Simulation summary

Li5CSe2 (space group I4/m) was studied in hybrid DFT (HSE06), where its computed lowest direct bandgap equals 4.63 eV.

Within DFT (r2SCAN), lutetium phosphate (space group R-3c, no. 167) (ISPIN = 1) is found to have a formation enthalpy of -3.14 eV per atom. In the lab, LuPO4 (I41/amd) shows a formation enthalpy of -1956 kJ/mol (powder, 298.15 K, oxide-melt solution calorimetry).

Within hybrid DFT (HSE06), LiCuAl2Se4 (space group I-4) is found to have a magnetic moment per atom of 0.00 Bohr magnetons per atom.

lithium iron(III) oxide (space group P-6m2, no. 187) was studied in r2SCAN+U, where its magnetic moment per atom equals 0.00 Bohr magnetons per atom.

Within DFT (PBEsol), HNiSiZr (space group P-6m2, no. 187) is found to have a theoretical density of 6.40 g/cm³ and an electronic DOS g(EF) of 0.40 per eV per atom.

cesium tetrachlorochromate(II) (space group Cmce, no. 64) was studied in r2SCAN+rVV10, where its formation enthalpy equals -2.03 eV per atom.

Within DFT (LDA), a 2D form of zirconium disulfide (space group P-3m1, no. 164) (2-layer) is found to have a cleavage energy of 0.22 J/m2.

Within DFT (r2SCAN), NaSr2ReO6 (space group P21/c) is found to have a formation enthalpy of -2.53 eV per atom.